β-Al1.25Ga0.75O3/β-Al0.75In0.25GaO3 on β-Al0.75In0.25GaO3(010) by a dielectric-dependent hybrid + SOC (remark: this method failed a lab check: barrier for holes) => hole barrier from the first layer into the second -0.099 eV
Rb₂AsP₂ in Fmmm by r2SCAN+rVV10 shifted to the HSE06 gap => theoretical onset above band gap 0.33 eV, onset of direct absorption at 10 per μm 1.75 eV, direct absorption at 589 nm 20 per μm, efficiency of an ideal solar cell 0.5 μm thick by direct absorption 23.7 %
CsYSnI₆ in P312 by r2SCAN+rVV10 => mean Bader basin volume (Cs) 41.6 Å³, mean Bader basin volume (Y) 16.1 Å³, mean Bader basin volume (Sn) 25.1 Å³, mean Bader basin volume (I) 55.8 Å³
LaRhBi₃ in Pbcm by r2SCAN+rVV10 => states at the Fermi level per eV per atom of its element (La 5d) 0.35, states at the Fermi level per eV per atom of its element (La 4f) 0.11, states at the Fermi level per eV per atom of its element (Rh 4d) 0.67, states at the Fermi level per eV per atom of its element (Bi 6s) 0.036, states at the Fermi level per eV per atom of its element (Bi 6p) 0.35
rock-salt potassium iodide by r2SCAN+rVV10 => energy above hull 0.0 meV/atom, cohesive energy 2.88 eV/atom, density 3.21 g/cm³, formation energy with spin-orbit coupling -1.680 eV/atom; vs experimental value: cohesive energy = 124 kcal/mol, density = 3.13 g/cm³ (theoretical density), formation enthalpy = -327.9 kJ/mol (compiled standard enthalpy)
La₂Ni₂Te in R3̄m by r2SCAN => bulk modulus 71 GPa
Y₃ScS₆ in R3̄ by r2SCAN => mean Bader charge (Y) 2.06 e, mean Bader charge (Sc) 1.90 e, mean Bader charge (S) -1.35 e
CrUO₆ in C2/m by r2SCAN+rVV10 => theoretical band gap 2.1 eV
Ga₄AsP₃ in P4̄3m, p-type conduction by HSE06 + SOC => Seebeck coefficient at 900 K (doping 1e+18 per cm³) 660 μV/K, Seebeck coefficient at 900 K (doping 1e+19 per cm³) 463 μV/K, Seebeck coefficient at 900 K (doping 1e+20 per cm³) 272 μV/K, Seebeck coefficient at 900 K (doping 1e+21 per cm³) 113 μV/K
TiVFeCo in F4̄3m by MACE-MPA-0 (machine-learned potential) => energy of formation -0.2 eV/atom
BaAgNbS₄ in P2₁/m, electron carriers by HSE06 + SOC => highest power factor over relaxation time (300 K) 19 ×10¹⁰ W/(m K² s), highest power factor over relaxation time (600 K) 27 ×10¹⁰ W/(m K² s), highest power factor over relaxation time (900 K) 29 ×10¹⁰ W/(m K² s)
CoAsTe in Pmn2₁ by r2SCAN => states at Fermi level with spin-orbit coupling 0.16 per eV per atom
Mg₂CdZnSe₄ in I4̄2m, point defect Al_Zn by r2SCAN+rVV10 with HSE06 band edges => transition level above valence band (+1/0) 2.68 eV, transition level below conduction band (+1/0) 0.04 eV
β-copper pyrovanadate, Cu 2p3/2 level by HSE06 => binding energy from the valence band top 928.94 eV
Sc4BCl6 in Pbam, at 300 K by r2SCAN => frequency below which heat is carried (50%) 64 cm-1, frequency below which heat is carried (90%) 156 cm-1
SrCrTeO6 in P-31c by r2SCAN (remark: without LO-TO splitting) => top optical phonon 723 cm-1
NiAgIn₄ in P4/mmm by r2SCAN => mean Bader charge (Ni) -0.58 e, mean Bader charge (Ag) -0.61 e, mean Bader charge (In) 0.30 e
Ni₁₂Pt₃Cu in P4/mmm by r2SCAN => mean Bader charge (Ni) 0.17 e, mean Bader charge (Pt) -0.68 e, mean Bader charge (Cu) 0.03 e
In₂Ti₂O₇ in C2/m, -3% equibiaxial strain in (001) by PBEsol (remark: without LO-TO splitting) => top optical phonon 903 cm-1
Pd(111) on MgWO4(010) (wolframite structure) by r2SCAN+rVV10 (remark: this method failed a lab check: a work of adhesion's change between two substrates) => work of separation 0.860 J/m², work of adhesion (at most twice the metal's surface energy) 0.861 J/m², contact angle 123 degrees
c-indium oxide, point defect W_In by PBE0 (remark: at or just beyond a band edge in HSE06) => transition level above valence band (+3/+2) 3.00 eV, transition level below conduction band (+3/+2) 0.31 eV
Rb2WO4 in C2/m, Nb on W's site by HSE06 (remark: further charges may be stable) => transition level above valence band (+1/-1) 2.00 eV, transition level below conduction band (+1/-1) 4.18 eV
SrVOSe₂ in C2/m by r2SCAN + SOC => spin magnetisation 0.13 T
ZnBeSe₂ in Pmn2₁, p-type conduction by r2SCAN + SOC => Seebeck coefficient at 900 K (doping 1e+18 per cm³) 622 μV/K, Seebeck coefficient at 900 K (doping 1e+19 per cm³) 425 μV/K, Seebeck coefficient at 900 K (doping 1e+20 per cm³) 238 μV/K, Seebeck coefficient at 900 K (doping 1e+21 per cm³) 100 μV/K